r2SCAN predicts that TiTa2C3 (Immm) has a theoretical density of 11.42 g/cm3, an E_hull (compound itself excluded from the hull) of -3 meV/atom, a cohesive energy Ec of 8.06 eV per atom and an electronic density of states at the Fermi level N(EF) of 0.29 per eV per atom.
r²SCAN+D3(BJ) predicts that a sheet of HfNbS2Te2 (P2/m, monoclinic) (1-layer) has a cleavage energy of 0.42 J/m2.
r2SCAN predicts that Sc2CoB6 (Pbam, orthorhombic) has a plasma frequency of 2.26 eV, a Fermi-surface rms average of vF of 2.72 ×10⁵ m/s, a resistivity–mean free path product (ρλ) of 29.0 ×10⁻¹⁶ Ω m², a lowest Drude plasma frequency of 1.85 eV, an ωp,max of 2.84 eV and a ρ0λ along the best axis of 19.6 ×10⁻¹⁶ Ω m².
r²SCAN+rVV10 predicts that Ag6BiBr12 (R-3) has a minimum Ag–Br interatomic distance of 2.65 Å and a minimum Bi–Br interatomic distance of 2.85 Å.
r2SCAN gives IrCuZn3 (C2/m, monoclinic) a R(450 nm) of 51 %, a R(550 nm) of 56 %, a R(633 nm) of 57 % and a R(650 nm) of 58 %.
r2SCAN predicts that GaSeS (P1) has a formation enthalpy of -0.57 eV per atom.
PBEsol predicts that NiRh2Ti3 (P-3m1, trigonal) has a computed VBM–CBM gap of 0.00 eV.
r2SCAN predicts that the (100) surface of BaBiBS4 (C2/m, monoclinic) (terminated by S over Bi, from the bulk band edges) has a VBM depth below vacuum of 5.54 eV.
GFN1-xTB (tight binding) gives ramsdellite TiO2 (Pnma) (+2% biaxial strain in the (100) plane) an average volume per atom of 10.1 Å³ per atom. As measured, unstrained TiO2 (Pnma) has a volume of 11.43 Å³/atom (diffraction).
r²SCAN+rVV10 predicts that Cs2CoFeS4 (Fddd, orthorhombic) has a cesium electric field gradient (Vzz) of -3.69 ×10²¹ V/m², a (Vxx − Vyy)/Vzz at the Cs site of 0.99, an absolute value of eQV_zz/h at the cesium nucleus of 0.306 MHz, a highest NQR transition frequency for Cs of 0.059 MHz, a cobalt electric field gradient (Vzz) of 10.5 ×10²¹ V/m² and a (Vxx − Vyy)/Vzz at the Co site of 0.45.
r²SCAN+rVV10 with HSE06 band edges gives the cubic TiCoSb(110)/cubic GeTe(110) interface a VBO (TiCoSb − GeTe) of -0.820 eV and a CBO (TiCoSb − GeTe) of 0.299 eV.
r²SCAN+rVV10 predicts that cubic strontium chloride has a bulk/shear modulus ratio of 2.53, a vl of 4.40 km/s, a shear-wave speed cs of 2.24 km/s, a Debye-averaged speed of sound of 2.51 km/s, a Debye temperature TD of 246 K and a κL,min of 0.54 W/m·K. Experimentally, it has a longitudinal speed of sound of 4.284 km/s (fluorite, 298 K, isotropic Hill average from single-crystal constants, Brillouin scattering elastic constants), a transverse speed of sound of 2.25 km/s (195 K, orientational average), a mean speed of sound of 2.52 km/s (195 K, Debye average of orientation-averaged ultrasonic speeds) and a Debye temperature of 236.7 K (fluorite, 298 K, from elastic constants, from Hill average velocities, Brillouin scattering elastic constants).
r²SCAN+rVV10 gives Cs2NaYbBr6 (Fm-3m) a CBM effective mass of 39.00 m_e.
HSE06 gives Ba2GaIrO6 (Fm-3m, cubic) a largest absolute integrated magnetization in any Ir atomic sphere of 0.88 Bohr magnetons and a largest absolute integrated magnetization in any O atomic sphere of 0.12 Bohr magnetons.
r2SCAN predicts that Nb3Mn4Al (P4/mmm, tetragonal) has a maximum sphere-projected spin moment of 3.41 Bohr magnetons.
r2SCAN gives Sr2MnN3 (Cmce, orthorhombic) an rms vibrational amplitude of Sr in the a direction at 298 K of 0.091 Å, an rms displacement u_rms of Sr along [010] at T = 298 K of 0.081 Å, a square root of the c-axis mean-square displacement (MSD) of Sr at 298 K of 0.077 Å, an rms vibrational amplitude of Mn in the a direction at 298 K of 0.062 Å, an rms displacement u_rms of Mn along [010] at T = 298 K of 0.067 Å and a square root of the c-axis mean-square displacement (MSD) of Mn at 298 K of 0.060 Å.
MACE-MPA-0 (machine-learned potential) predicts that V10Cr (C2/m) (remark: without LO-TO splitting) has a highest Γ-point phonon frequency of 269 1/cm.
r2SCAN gives Y2AgGe2 (C2/m, monoclinic) a DOS at the Fermi level of 0.43 per eV per atom.
HSE06 gives the O self-interstitial (O(i)) in amorphous Y–O (40 at.% Y and 60 at.% O) (site-averaged, EF at the VBM, chemical potential referenced to molecular O2) (remark: this method failed its lab check; a learned potential made the glass; the carrier often lies away from the defect) a formation energy in charge state +1 of -0.86 eV.
SG4 gives GeSi10C (P3m1, trigonal) a lowest Γ-point phonon frequency excluding acoustic modes (imaginary reported as negative) of 59.85 1/cm.
r²SCAN+rVV10 gives HgAl2S4 (P-42c, tetragonal) a bulk modulus of 46 GPa.
r2SCAN gives Sr2CuAu4Ga3 (P-4m2, tetragonal) a partial DOS of Sr 4d states at EF per eV and Sr atom of 0.47, a partial DOS of Cu 3d states at EF per eV and Cu atom of 0.096, a partial DOS of Au 5d states at EF per eV and Au atom of 0.10, a partial DOS of Ga 4s states at EF per eV and Ga atom of 0.060 and a partial DOS of Ga 4p states at EF per eV and Ga atom of 0.71.
PBEsol gives half-Heusler HfIrBi an average volume per atom of 21.6 Å³ per atom.
r2SCAN predicts that ZrTa5Mo6 (Immm, orthorhombic) has a ρλ along the worst axis of 8.35 ×10⁻¹⁶ Ω m².
PBEsol predicts that Ta3Mo2 (R-3m, rhombohedral) has an average volume per atom of 16.6 Å³ per atom.
Stillinger-Weber (force field) gives Zn2Hg2SeTe3 (Pmm2) a bulk modulus of 50 GPa.
r2SCAN predicts that CuAuGa (P42/mmc) has a DOS at EF with SOC of 0.28 per eV per atom.
r²SCAN+rVV10 gives F-43m BeSe(110) on Fddd RuAl2(111) a work of separation of 0.60 J/m2, a shortest nearest-neighbor distance across the interface of 2.30 Å and an interfacial dipole of 0.38 eV.
r2SCAN gives Ti6In2P (P-62m, hexagonal) a theoretical density of 5.73 g/cm3.
r²SCAN+rVV10 predicts that α-palladium(II) chloride (Pnnm, orthorhombic) has a chlorine electric field gradient (Vzz) of -19.2 ×10²¹ V/m², a (Vxx − Vyy)/Vzz at the Cl site of 0.24, an absolute value of eQV_zz/h at the chlorine nucleus of 37.9 MHz and a highest NQR transition frequency for Cl of 19.1 MHz.
r2SCAN predicts that Sr6CdSn(BO3)6 (R-3, rhombohedral) has a highest infrared-active longitudinal optical mode frequency of 1367 1/cm.
MS-B86bl predicts that NaMo6Se8 (R-3) has a density of states within about 0.4 eV of the Fermi energy of 0.490 states/eV per atom.